alpha-PbF2: calculated and measured properties

### Bulk modulus
| source | value | notes |
|---|---|---|
| r2SCAN meta-GGA | 52 GPa | calculated |
| DFT (PBEsol) | 51.43 GPa | calculated |
| r2SCAN+rVV10 | 60 GPa | calculated |
| PET-OMAD-S (machine-learned potential) | 46.54 GPa | calculated |
| experiment | 47 GPa | cotunnite type, orthorhombic, high-pressure synchrotron powder XRD |
| experiment | 66 GPa | PbCl2 type |
| experiment | 72 GPa | cotunnite (alpha), powder, 300 K, x-ray diffraction in diamond anvil cell |

### Cohesive energy
| source | value | notes |
|---|---|---|
| r2SCAN+rVV10 | 4.22 eV/atom | calculated |
| r2SCAN meta-GGA | 4.08 eV/atom | calculated |
| DFT (PBE) | 4.1 eV/atom | calculated |
| experiment | 244.2 kcal/mol, or 3.53 eV per atom | PbCl2 type |

### Heat capacity at 300 K
| source | value | notes |
|---|---|---|
| DFT (PBEsol) | 72.15 J/(K mol PbF2) | calculated |
| PET-OMAD-S (machine-learned potential) | 72.93 J/(K mol PbF2) | calculated |
| r2SCAN meta-GGA | 72.24 J/(K mol PbF2) | calculated |
| r2SCAN, quasi-harmonic to first order, at constant pressure, with the electrons' part, if any | 72 J/(K mol PbF2) | calculated |
| experiment | 17.27 cal/(mol K) | heat capacity, α, 298 K |